r2SCAN+rVV10 run on LiCeBi2 (P4/nmm) finished: volume = 27.6 Å³/atom
linear response in PBEsol run on ZrTc2 (Fd-3m) finished: electron-phonon coupling λ = 1.59
PBEsol run on Zr3NbN4 (Cmmm) finished: volume = 11.4 Å³/atom
PBE run on YBC3 (Pbam) finished: density = 4.48 g/cm³, energy above competing phases = 36 meV/atom, cohesive energy = 7.08 eV/atom, states at Fermi level = 0.14 per eV per atom
G0W0@r2SCAN run on Zr2HS3Br3 (Cm) finished: least direct gap by G0W0 from r2SCAN = 3.21 eV, excess of the least direct gap over the band gap by G0W0 from r2SCAN = 0.08 eV
r2SCAN+rVV10 run on Cs2ICl (R-3m) finished: density = 4.35 g/cm³, energy above competing phases = 34 meV/atom, cohesive energy = 3.12 eV/atom
r2SCAN run on Al2CrS4 (I222) finished: density = 2.58 g/cm³, energy above competing phases = 82 meV/atom, cohesive energy = 4.28 eV/atom; vs measured: Al2CrS4 (spinel, Fd-3m): density = 3.18 g/cm³ (X-ray density)
r2SCAN run on PdTc(SO4)3 (R-3) finished: volume = 13.4 Å³/atom
r2SCAN run on hexagonal vanadium disilicide finished: computed band gap = 0.00 eV; vs measured: band gap = 0 eV (a metal, no gap)
r2SCAN run on LiMnSe2 (R3m) finished: net magnetic moment = 1.00 μB/atom
r2SCAN run on zirconia (P-421m) finished: static dielectric constant = 25.0; vs measured: ZrO2 (phase not stated): static permittivity = 25
PET-OMAD-S (machine-learned potential) run on rock-salt lithium chloride (Fm-3m) finished: shear modulus (Hill average) = 23.37 GPa, Young's modulus (Hill average) = 57.05 GPa, elastic constant C11 = 62.23 GPa, elastic constant C12 = 19.94 GPa, elastic constant C44 = 24.97 GPa, Poisson's ratio (Hill average) = 0.221; vs measured: shear modulus = 19.23 GPa (rock salt, 295 K, Hill average of measured single-crystal constants, ultrasonic pulse), Young's modulus = 47.97 GPa (NaCl structure, polycrystal, 298 K, Voigt-Reuss-Hill average of single-crystal constants, from single-crystal elastic constants), C11 = 49.4 GPa (300 K), C12 = 22.8 GPa (single crystal, 300 K), C44 = 24.6 GPa (NaCl structure, single crystal, 298 K, adiabatic, ultrasonic), Poisson's ratio = 0.245 (298 K)
HSE06 run on Nb(BO3)(TeO3) (P21) finished: computed band gap = 4.61 eV
r2SCAN+rVV10 run on TlCrSn2Se6 (P-31m) finished: density = 5.36 g/cm³, energy above competing phases = 9 meV/atom, cohesive energy = 3.47 eV/atom
r2SCAN+rVV10 run on LiLuI3 (P6322) finished: net magnetic moment = 0.00 μB/atom
r2SCAN+rVV10 run on Na2HfPtSb2 (P-4m2) finished: density = 7.65 g/cm³, cohesive energy = 4.07 eV/atom, states at Fermi level = 0.03 per eV per atom